[r2SCAN meta-GGA] Dy3Ni13B2 (P6/mmm, #191), Dy 3d photoelectron line, reference: dysprosium, in space group 194: BE shift = -0.04 eV, initial-state contribution to the core-level shift = -0.68 eV, final-state contribution to the core-level shift = 0.64 eV
[r2SCAN meta-GGA] Y3Ru2Si4 (C2/m, #12): bare Drude plasma energy = 2.96 eV, lowest of the three principal unscreened plasma energies = 2.23 eV, lowest bulk plasmon energy = 16.93 eV, solar absorptance αs (opaque) = 49 %, light transmittance τv of a 10 nm layer = 31 %, width of the photon-energy range with hyperbolic dispersion = 0.00 eV
[r2SCAN meta-GGA] Y2HfPt2 (P4/mbm, #127): formation enthalpy = -1.03 eV/atom
[r2SCAN meta-GGA] NaAu(IO3)4 (P1, #1): m*_DOS (electrons) = 8.1 m_e, NC (300 K) = 5.8e+20 cm⁻³, energy distance from the lowest conduction band to the next = 1.18 eV, hole mass = 7.3 m_e, density of states effective mass of holes = 13 m_e, Nv at 300 K = 1.2e+21 cm⁻³
[DD-RSH-CAM] Mg3ZnO4 (P4/mmm), Al on Mg's site, site 1a at 0 0 0: (+1/0) defect level above the top of the valence band = 6.46 eV, (+1/0) defect level below the bottom of the conduction band = 0.03 eV
[HSE06 hybrid DFT] InAlCl6, sheet: conduction band minimum below the vacuum level = 3.55 eV
[r2SCAN with HSE06 band edges] scandium(III) sulfide (Sc2S3) (No. 2), samarium-on-scandium substitution, most favourable growth environment for this defect, position 2i, (x, y, z) = (0.33, 0.75, 0.75): defect formation energy ΔHD,q (q = 0, EF = EV) = 0.55 eV
[r2SCAN+rVV10 with HSE06 band edges] SiC (110) (F-43m) on cubic CoCr2O4 (110): band offset VBM(SiC) − VBM(CoCr2O4) = 1.20 eV, band offset CBM(SiC) − CBM(CoCr2O4) = -0.43 eV
[r2SCAN+U] K2Pu3O8(SeO3)2 (P-1): electric field gradient Vzz at K = -1.16 ×10²¹ V/m², EFG asymmetry (K) = 0.33, unsigned quadrupole coupling constant (QCC) of K = 1.69 MHz, highest-frequency K NQR line = 0.862 MHz, electric field gradient Vzz at Se = -35.0 ×10²¹ V/m², EFG asymmetry (Se) = 0.07
[r2SCAN+rVV10] WMo2Se2S4 (P3m1, #156), (0001)-oriented surface, terminated by S over W, S and S, from the bulk band edges: surface IP = 5.43 eV
[r2SCAN+U] ZrTi2O5 (C2/m, #12): largest site-resolved magnetic moment = 0.65 μ_B, magnetic polarization J = 0.00 T, ferromagnetic stabilization energy relative to the lowest competing magnetic order = -78 meV per magnetic atom
[r2SCAN meta-GGA] ScCoP (Pnma, #62): ρ × λ (worst axis) = 45.7 ×10⁻¹⁶ Ω m², transport spin polarization = 20 %
[r2SCAN meta-GGA] Y4RhInGe4 (C2/m, #12): formation enthalpy = -0.95 eV/atom
[HSE06 hybrid DFT] CdHgS2 (R3m), at 6 GPa: volume strain εV = -7.998 %
[r2SCAN+SOC] Ca(SCN)2·2H2O (Pnma), holes: Seebeck coefficient S at T = 900 K and doping concentration 1e+18 cm⁻³ = 799 uV/K, Seebeck coefficient S at T = 900 K and doping concentration 1e+19 cm⁻³ = 600 uV/K, Seebeck coefficient S at T = 900 K and doping concentration 1e+20 cm⁻³ = 402 uV/K, Seebeck coefficient S at T = 900 K and doping concentration 1e+21 cm⁻³ = 203 uV/K
[HSE06+BSE] PbCO3 (Pmmn): EB of the lowest-lying direct exciton = 0.787 eV, E_opt (first bright exciton) = 4.493 eV, n at 589 nm including e–h interaction = 2.175; vs measured: PbCO3 (cerussite, Pnma): refractive index = 2.08 (at 589 nm)
[r2SCAN meta-GGA] RbHgRhF6 (P312, #149): in-plane electron effective mass m*ab = 1.1 m_e, electron effective mass along c = 1.3 m_e
[r2SCAN meta-GGA] MnAl2Si (P6_3/mmc, #194), (10-11)-oriented surface, terminated by Al over Al: work function Φ = 3.89 eV
[r2SCAN+rVV10 with HSE06 band edges] CdZn3Se4 (P-4m2, #115), fluorine on the selenium site (FSe), Wyckoff site 2g, x = 0, y = 0.5, z = 0.14 (remark: further charges may be stable): zero-phonon line for hole capture in charge state -1 = 1.27 eV, Franck–Condon relaxation energy on hole trapping by the -1 charge state = 0.47 eV, ⟨ħω⟩ (h⁺ capture, initial q = -1) = 20 meV, lower bound on the electron–phonon coupling strength (Huang–Rhys S) for hole capture at defect charge -1 = 23.7, crossing-point barrier for nonradiative multiphonon hole capture by the center in charge state -1 = 0.35 eV, PL band maximum ħω_max for radiative capture of a VBM hole in charge state -1 = 0.80 eV
[r2SCAN+rVV10] Sc5MgSb6 (C2/m, #12): reflectivity for light of wavelength 450 nm = 43 %, reflectivity for light of wavelength 550 nm = 43 %, reflectivity for light of wavelength 633 nm = 42 %, reflectivity for light of wavelength 650 nm = 43 %
[r2SCAN+rVV10] cubic CaF2 (110) on a tetragonal AlGaAs2 (100) [zincblende (110)] substrate: interface separation energy = 1.21 J/m², minimum distance across the interface d_min = 1.81 Å, interface dipole potential step ΔV = -2.59 eV
[r2SCAN meta-GGA] ThIn3 (Pm-3m): avg. Bader vol. (Th) = 25.7 Å³, avg. Bader vol. (In) = 26.6 Å³
[r2SCAN meta-GGA] Pb (Im-3m): plasma energy = 9.82 eV, square root of the mean-square Fermi velocity = 14.1 ×10⁵ m/s, resistivity–mean free path product (ρλ) = 7.35 ×10⁻¹⁶ Ω m²; vs measured: Pb (Fm-3m): plasma energy = 7.36 eV (Drude fit by eye to infrared optical constants)
[r2SCAN meta-GGA] La3ScMg2 (P4/mmm, #123): unsigned quadrupole coupling constant (QCC) of Mg = 1.39 MHz, highest-frequency Mg NQR line = 0.417 MHz
[DFT (PBEsol)] InAlSe3 (Cc): cell volume per atom = 26.7 A^3/atom
[r2SCAN meta-GGA] Ba3ZnAl4 (Pmmn), (001) surface, ending in Ba over ZnAl2: surface energy γ = 0.70 J/m²
[r2SCAN+rVV10] LaHoH2I4 (P-6m2, #187) (remark: 4f levels left out): energy above hull (E_hull) = 17 meV/atom, calculated density = 6.04 g/cm^3, formation energy E_f calculated with spin–orbit coupling (SOC) = -1.418 eV/atom
[r2SCAN meta-GGA] Sc4AuZn3 (P4/mmm, #123): density of states at the Fermi level with spin-orbit coupling = 0.69 per eV per atom
[optB86b-vdW] LiSc2NbO6 (R3, #146) (remark: doubtful: it includes the strain energy of another functional's geometry): formation enthalpy = -3.20 eV/atom
[HSE06 hybrid DFT] Fr2LiEuCl6 (Fm-3m, #225): calculated electronic band gap = 2.30 eV
[DFT (PBEsol)] MgZn5S6 (Pmm2, #25): cell volume per atom = 19.7 A^3/atom
[r2SCAN+rVV10] CeCl2F4 (P2/m, #10): cell volume per atom = 19.8 A^3/atom